Computed values

Compound & Symmetry & System & expt. & Functional & Result \\
\hline
tetragonal ZnMg$_{2}$O$_{3}$ & P4/nmm, #129 & +3% uniaxial strain along [100], other dimensions held & - & DFT (PBEsol) & energy relative to the unstrained structure 7.657 meV atom⁻¹; stress along the uniaxial loading direction (positive for tension) 8.729 GPa \\
monoclinic La$_{4}$N$_{2}$S$_{3}$ & C2/m, #12 & - & - & r²SCAN+rVV10 & vibrational free energy at 50 K 39 meV atom⁻¹; vibrational free energy at 100 K 36 meV atom⁻¹; vibrational free energy at 200 K 19 meV atom⁻¹; vibrational free energy at 298 K -8 meV atom⁻¹; vibrational free energy at 600 K -131 meV atom⁻¹; vibrational free energy at 1000 K -353 meV atom⁻¹ \\
antifluorite K$_{2}$Se & Fm$\bar{3}$m, #225 & - & - & r²SCAN and r²SCAN+rVV10 & static dielectric constant ε$_{0}$ 5 \\
orthorhombic Cd$_{3}$PCl$_{3}$ & Pnma, #62 & - & Cd3PCl3 (P-3m1): volume = 25.71 Å³/atom (diffraction) & r²SCAN+rVV10 & average volume per atom 26 Å³ per atom \\